DFT results

## Ba5Pt2O9(O2) in C2/c
HSE06 results
sizes of the largest moments within atomic spheres (Pt): 0.32 μB
sizes of the largest moments within atomic spheres (O): 0.21 μB

## HfVI6 in P-31m
HSE06 results
sizes of the largest moments within atomic spheres (V): 2.60 μB

## Ba2YCr3O8 in P4/mmm
HSE06 results
sizes of the largest moments within atomic spheres (Cr): 2.35 μB

## Ba2MgSbO6 in Fm-3m
HSE06 results
sizes of the largest moments within atomic spheres (O): 0.17 μB

## TlMnF4 in C2/c
HSE06 results
sizes of the largest moments within atomic spheres (Mn): 3.29 μB
experiment: TlMnF4 (phase not stated): ordered moment = 3.13 μB (for Mn, 1.34 K, neutron powder diffraction)

## FeRu2O6 in P42/mnm
HSE06 results
sizes of the largest moments within atomic spheres (Fe): 3.97 μB
sizes of the largest moments within atomic spheres (Ru): 1.27 μB

## RbK2Mn2F7 in I4/mmm
HSE06 results
sizes of the largest moments within atomic spheres (Mn): 4.23 μB

## AgCuFeO4 in C2/m
HSE06 results
sizes of the largest moments within atomic spheres (Fe): 3.38 μB

## beta-Cu2V2O7 in C2/c
HSE06 results
sizes of the largest moments within atomic spheres (Cu): 0.76 μB
experiment: Cu2V2O7 (Fdd2): ordered moment = 0.84 μB (for Cu, 5 K, neutron powder diffraction)

## K3Na3CuBr8 in C2/m
HSE06 results
sizes of the largest moments within atomic spheres (Cu): 0.63 μB

## BiTi4S8 in C2
HSE06 results
sizes of the largest moments within atomic spheres (Ti): 0.66 μB

## NaLaFeWO6 in P21
HSE06 results
sizes of the largest moments within atomic spheres (Fe): 3.43 μB

## NaMo2O2(PO4)(P2O7) in P21/c
HSE06 results
sizes of the largest moments within atomic spheres (Mo): 0.42 μB

## CuZnAuF6 in C2/c
HSE06 results
sizes of the largest moments within atomic spheres (Cu): 0.81 μB
sizes of the largest moments within atomic spheres (Au): 0.61 μB

## NaScCrCl6 in C2/c
HSE06 results
sizes of the largest moments within atomic spheres (Cr): 3.47 μB

## Ac3CuMn2O9 in P-3m1
HSE06 results
sizes of the largest moments within atomic spheres (Mn): 3.03 μB
sizes of the largest moments within atomic spheres (Cu): 0.59 μB